First-principles data

intermetallic Cu5ZnAl2 [I41/amd]; r2SCAN; interband ε_2 at 0.5 eV 12; interband ε_2 at 0.75 eV 3.7; interband ε_2 at 1 eV 1.8; interband ε_2 at 1.25 eV 1.1; interband ε_2 at 1.5 eV 0.83; interband ε_2 at 2 eV 1.6
TaCoNiSi3 [R3m], (11-20) surface, 9.6 Å film; SOGGA; average DOS within approximately ±0.2 eV of the Fermi level 0.376 states/eV per atom
thallium iron oxide (TlFeO3) [P63/mmc]; r²SCAN+rVV10, by a search for non-collinear orders; net moment μ_net with unconstrained spin directions 0.00 μB per formula unit
ZnSiP [C2/m]; r2SCAN; formation energy from the elements -0.20 eV/atom
barium manganese niobium oxide (Ba3MnNb2O9) [P-3m1]; r²SCAN+U; heat capacity per unit mass at 300 K 0.395 J/(g K)
HgZn2Te3 [Imm2], (010) surface; r2SCAN; surface energy σ 0.24 J/m2
FeTi2O2(PO4)2 [P21/c]; r²SCAN+U; elastic stiffness C11 221 GPa; elastic stiffness C12 76.7 GPa; elastic stiffness C13 90.5 GPa; elastic stiffness C22 143 GPa; elastic stiffness C23 61.2 GPa; elastic stiffness C33 155 GPa
hafnium tin bromide (HfSnBr6) [P-31c]; r²SCAN+rVV10; electric field gradient V_zz at Br -16.1 ×10²¹ V/m²; EFG asymmetry (Br) 0.34; Br quadrupolar coupling magnitude 120 MHz; highest ν_NQR(Br) 61.1 MHz
VBaTeO6 [P-31c], at 300 K; r2SCAN; phonon thermal conductivity (κ_ph) 3.9 W/mK; κ_L (isotopically pure) 3.9 W/mK; lattice thermal conductivity at a crystallite size of 100 nm 3.0 W/mK; lattice thermal diffusivity 1.8 mm²/s; constant-volume heat capacity 2.09 MJ/(m³ K); heat-capacity-weighted mean anharmonic linewidth relative to frequency (%) 2.5
film of cubic ErSb(100) on tetragonal Ag2BaGeS4(001); r²SCAN+rVV10 (remark: this method failed a lab check: work of separation); W_sep 0.576 J/m2
MoTiSi3C5 [P3m1], +2% biaxial strain in the (0001) plane; PET-OMat-S (machine-learned potential); strain-induced change in total energy 10.10 meV atom⁻¹; average in-plane stress (σ_xx + σ_yy)/2 (tensile > 0) 7.022 GPa
sodium lithium iridium hydride (Na2LiIrH6) [P-3m1]; r2SCAN; cohesive energy with SOC 2.91 eV/atom
AlGeSe [R-3m]; HSE06 with spin-orbit coupling; difference between the direct and fundamental band gaps (HSE06+SOC) 0.06 eV; decrease in the HSE06 bandgap on including SOC 0.11 eV
rubidium selenide (Rb2Se3) [Cmc21]; HSE06+SOC; intrinsic electrical conductivity in the a direction divided by the relaxation time at 900 K 0.0019 ×10¹⁸ per Ω m s; σ_bb/τ at zero doping and T = 900 K 8.7e-05 ×10¹⁸ per Ω m s; undoped conductivity σ along lattice vector c divided by scattering time τ at 900 K 0.0011 ×10¹⁸ per Ω m s
wurtz-kesterite ZnAg2SiS4; r2SCAN; electric field gradient V_zz at Zn 1.47 ×10²¹ V/m²; EFG asymmetry (Zn) 0.94; Zn quadrupolar coupling magnitude 4.33 MHz; highest ν_NQR(Zn) 1.16 MHz; electric field gradient V_zz at Si -0.25 ×10²¹ V/m²; EFG asymmetry (Si) 0.55
EuO2H2Cl [P21/m], 151Eu Mössbauer spectrum; r2SCAN; isomeric shift of Eu referred to EuF3 1.1 mm/s
strontium yttrium copper sulfide (SrYCuS3) [Pnma]; r2SCAN; mean net atomic charge of Sr from Bader analysis 1.56 e; mean net atomic charge of Y from Bader analysis 2.00 e; mean net atomic charge of Cu from Bader analysis 0.39 e; mean net atomic charge of S from Bader analysis -1.32 e
Nb2V3Rh [P63/mmc]; PBEsol; average DOS within approximately ±0.4 eV of the Fermi level 1.059 states/eV per atom
yttrium bismuth selenide (Y2BiSe) [R-3m]; r²SCAN+rVV10; ρλ product along the least favorable axis 23.0 ×10⁻¹⁶ Ω m²
CaAg4Bi [F-43m]; r2SCAN; compression modulus 72 GPa
rubidium rhodium sulfide (Rb2Rh3S4) [Fmmm]; r2SCAN; bulk-to-shear modulus ratio 1.94; longitudinal wave velocity 3.20 km/s; shear-wave speed c_s 1.77 km/s; average sound velocity 1.97 km/s; Debye characteristic temperature 203 K; lower limit of lattice thermal conductivity 0.45 W/mK
RbInAs2O7 [P-1]; r2SCAN; avg. Bader vol. (Rb) 26.4 Å^3; avg. Bader vol. (In) 11.6 Å^3; avg. Bader vol. (As) 7.9 Å^3; avg. Bader vol. (O) 16.6 Å^3
lutetium yttrium oxide (LuYO3) [Pnma]; r²SCAN shifted to the HSE06 gap; refractive index along the a axis at 589 nm 2.02; refractive index at 589 nm for light polarized along b 1.97; refractive index n_c at 589 nm 2.02
strontium nickel cobalt fluoride (SrNiCoF6) [P-31c], at 300 K; r²SCAN+U; heat-carrier mean free path (median) 19 nm; median velocity of the phonons responsible for heat conduction 2.5 km/s; median relaxation time τ of the heat carriers 7.3 ps
L10 PdFe; LDA; average volume per atom 12.8 Å3/atom
alpha-NbBiO4, at 600 K; r2SCAN; phonon thermal conductivity along the a axis 2.0 W/mK; lattice contribution to the b-axis thermal conductivity 1.7 W/mK; lattice thermal conductivity κ_l in the c direction 1.4 W/mK
intermetallic Y5ScCu4 [P4/mmm]; PET-OMat-S (machine-learned potential); lowest q = 0 optical phonon frequency ν_opt (minus sign if imaginary) 42.76 1/cm
intermetallic CaAuGa6 [P4/mmm]; r2SCAN; minimum Ga–Ga interatomic distance 2.43 Å; Au–Ga nearest-neighbor distance 2.63 Å; Ca–Ga nearest-neighbor distance 3.34 Å
intermetallic ZrAgIn [F-43m]; HSE06; lowest q = 0 optical phonon frequency ν_opt (minus sign if imaginary) 153.4 1/cm
Rb2PoCl4 [I4/mmm]; r²SCAN+rVV10; Po–Cl nearest-neighbor distance 2.67 Å; Rb–Cl nearest-neighbor distance 3.37 Å
La4Se3O4 [Amm2]; HSE06; calculated energy gap 2.06 eV [lab value: band gap = 1.89 eV (diffuse reflectance)]
intermetallic YPd9Ga2 [P4/mmm]; r2SCAN; wavelength at the reflectance minimum 610 nm; reflectivity at the dip 55 %